cubic K₃Bi (temperature: 300) was studied in PET-OMAD, anharmonic (SCPH), at 300 K (on a structure that the potential relaxed and DFT didn't), where its volume at 300 K by SCPH in a learned potential equals 40.63 Å³ per atom and its vibrational entropy at 300 K by SCPH in a learned potential equals 213.6 J/(mol K). In experiments on K3Bi (P63/mmc), the standard entropy is 198 J/(mol K) (298 K). In experiments on K3Bi (P63/mmc), the volume is 45.17 Å³/atom (diffraction).